Simulation summary

compound; symmetry; case; method; remark; result; experimental value
orthorhombic CsGdCdSe3; Cmcm, orthorhombic; -; r2SCAN+rVV10; -; V/N 31.4 Å3/atom; volume = 31.48 Å³/atom (153 K, diffraction)
rhombohedral Hf26Zr13BN26; R3, rhombohedral; spin polarization neglected; r2SCAN; -; V/N 13.9 Å3/atom; -
tetragonal IrTi4Al5; P4/mmm, tetragonal; -; PBEsol; -; "density of states within about 0.2 eV of the Fermi energy 0.814 states/eV per atom; shear modulus (VRH average) 79.71 GPa; modulus of elasticity (Hill average) 199.4 GPa; C11 245.8 GPa; C12 66.56 GPa; C13 102.0 GPa"; -
cubic In3AlP4; P-43m, cubic; Mg at the In position; HSE06; -; "(0/-) level relative to the valence band maximum 0.08 eV; (0/-) level's depth below the conduction band minimum 1.92 eV"; -
MgPtNiIn; F-43m; -1% uniaxial strain along [111]; PBEsol; -; "density of states within about 0.2 eV of the Fermi energy 0.507 states/eV per atom; ⟨v_F⟩ 6.704 10⁵ m/s; energy difference ΔE with respect to the unstrained lattice 1.040 meV atom⁻¹; tension-positive uniaxial stress -2.060 GPa"; -
orthorhombic Ta2NiS5; Cmcm, orthorhombic; (010) slab, outermost layer 2 S, subsurface 2 S and S; r2SCAN+rVV10; -; Δz of surface S (positive away from the slab center) 0.02 angstrom; -
rhombohedral Al2O3 (11-23)/CaCO3 (10-14) heterostructure; -; -; r2SCAN+rVV10 with HSE06 band edges; -; "valence band lineup (Al2O3 measured from CaCO3) -1.01 eV; conduction band lineup (Al2O3 measured from CaCO3) 0.0568 eV"; -
orthorhombic AsTe2; Pnma, orthorhombic; -; r2SCAN+rVV10; -; "mean Bader effective charge Q_B of As 0.09 e; mean Bader effective charge Q_B of Te -0.05 e"; -
trigonal Rh2In3; P-3m1, trigonal; -; HISS; -; V/N 18.8 Å3/atom; -
tetragonal ZrRhAu2; I4/mmm, tetragonal; -; r2SCAN; -; "occupation n_4d per Zr atom 3.0; centre of gravity of the occupied Zr 4d states with respect to the Fermi energy -3.43 eV; occupation n_4d per Rh atom 8.5; centre of gravity of the occupied Rh 4d states with respect to the Fermi energy -2.58 eV; occupation n_5d per Au atom 9.6; centre of gravity of the occupied Au 5d states with respect to the Fermi energy -5.44 eV"; -
hexagonal NaLa2(CO3)3F; P-6m2, hexagonal; -; r2SCAN; signs depend on the cell's orientation; ionic Pockels tensor component r22^ion -2.32 pm/V; -
tetragonal In3BN2P2; P-4m2, tetragonal; +1.5% biaxial strain parallel to (001); PBEsol; -; wavenumber of the lowest-lying optical phonon at the Brillouin zone centre (negative if imaginary) 68.60 cm^-1; -